[HSEsol] RbAuTe in P63/mmc: volumetric mass density = 6.93 g cm⁻³, decomposition energy ΔE_d (compound minus competing phases) = -61 meV/atom
[r2SCAN] Na3Br3(ClO2)2 in C2/m: V/N = 21 Å³/atom
[r2SCAN+rVV10] tetragonal Mo2B(112) surface in I4/mcm: surface energy per unit area = 3.6 J/m^2
[LDA] Li4CeSn2 in R-3m: ΔE_f = -0.5 eV atom⁻¹
[optB88-vdW] MoReS4 in Cm, sheet, thickness of 2 layers: cleavage energy E_cl = 0.5 J/m^2
[PBE] CsCdP in P4/nmm: total magnetic moment per atom = 0.0 μB/atom
[PET-OMAD-S (machine-learned potential)] HfWVC3 in P3m1 (remark: without LO-TO splitting): highest optical phonon frequency at Γ = 695 cm-1
[r2SCAN] LuAlO3 in R3c: V/N = 10 Å³/atom
[r2SCAN] scheelite-type AgReO4: volumetric mass density = 7.13 g cm⁻³, energy of cohesion = 5.04 eV atom⁻¹ [observed: density 7.05 g/cm³ (298 K)]
[the Bethe-Salpeter equation (on r2SCAN's bands)] cubic K2TeBr6 in Fm-3m: Bethe-Salpeter binding energy E_b of the first singlet exciton = 0.389 eV, energy separation from S_1 to the first bright excitonic state = 0.000 meV, total oscillator strength per unit volume of the lowest-energy bright exciton = 1.25 per nm³, ΔE_ST = 771.7 meV
[r2SCAN+rVV10] TiSi2S4Br3 in Imma: ΔE_f = -1.0 eV atom⁻¹
[rSCAN] PdNiAg2 in Pmmm, spins ferromagnetic (remark: doubtful): DOS within ~0.4 eV of E_F = 0.787 states/eV per atom, spin polarisation of the electronic states near the Fermi level = -59.58 %
[PBE0] BP in R3m: V/N = 12 Å³/atom [observed: BP (F-43m): volume 11.68 Å³/atom (diffraction)]
[PBEsol] β-Sn in I41/amd, -0.8% biaxial strain in the (001) plane: V/N = 27 Å³/atom [observed: unstrained Sn (I41/amd): volume 27.06 Å³/atom (298 K, diffraction)]
[PBE] Ta5Os4 in C2/m: volumetric mass density = 18.60 g cm⁻³, decomposition energy ΔE_d (compound minus competing phases) = 83 meV/atom, energy of cohesion = 8.47 eV atom⁻¹, electronic DOS g(E_F) = 0.59 per eV per atom
[PBEsol] KCaF3 in Pm-3m: lowest zone-centre optic mode frequency (negative when imaginary) = -50.36 cm-1
[r2SCAN] Ba4GeTe2 in Cc: volumetric mass density = 5.19 g cm⁻³, decomposition energy ΔE_d (compound minus competing phases) = 24 meV/atom, energy of cohesion = 3.83 eV atom⁻¹
[PBEsol] hcp Mg: DOS within ~0.4 eV of E_F = 0.394 states/eV per atom, polarization-averaged intraband plasma energy = 7.740 eV, ω_p (basal plane) = 7.516 eV, bare c-axis plasma frequency ω_p,c = 8.168 eV, ⟨ρλ⟩ (orientational average) = 9.566 10⁻¹⁶ Ω m², in-plane ρ_0 × λ (⊥ c) = 9.908 10⁻¹⁶ Ω m²
[r2SCAN+rVV10] K2HfAs2 in Ibam: rigidity modulus = 9 GPa, Young's modulus = 24 GPa
[r2SCAN] MgBeGa2Te5 in P1: ΔE_f = -0.5 eV atom⁻¹
[r2SCAN] Cu2Mg2Se2S in R3m: electronic contribution to the dielectric constant from r2SCAN = 7.26
[PBEsol] Li5Mg3 in Cmmm: DOS within ~0.4 eV of E_F = 0.457 states/eV per atom, Voigt–Reuss–Hill shear modulus = 10.62 GPa, aggregate Young's modulus Y (VRH) = 27.59 GPa, highest Gamma-point phonon wavenumber of the calculated cell = 345.0 cm-1, VRH Poisson's ratio = 0.299, polycrystalline longitudinal elastic wave velocity v_l = 5.746 km/s
[the RPA on formation and cohesion (on PBEsol's orbitals)] Ba2AuAs in Fm-3m (remark: from grey As): random-phase-approximation (RPA) formation energy = -1.09 eV atom⁻¹
[r2SCAN] alpha-IrSn4: volumetric mass density = 9.49 g cm⁻³, decomposition energy ΔE_d (compound minus competing phases) = 13 meV/atom, energy of cohesion = 4.20 eV atom⁻¹, electronic DOS g(E_F) = 0.25 per eV per atom